Calculations on tetragonal ordered Na0.5Li0.5AlTe2 (I-42m, no. 121) with r²SCAN+rVV10 yield an atomic volume of 31.6 Å³ per atom. Calculations on tetragonal Ca2Zn4Ga3Sn (P-4m2, no. 115) with r²SCAN yield an atomic volume of 19.8 Å³ per atom. Calculations on palmierite-type Ba3Nb2O8 (R-3m, no. 166) with HSE yield an atomic volume of 17.5 Å³ per atom. In the lab, it shows a volume of 17.29 Å³/atom (diffraction). Calculations on cubic LiGa4Al12As16 (I-43m, no. 217) with r²SCAN yield an atomic volume of 22.4 Å³ per atom.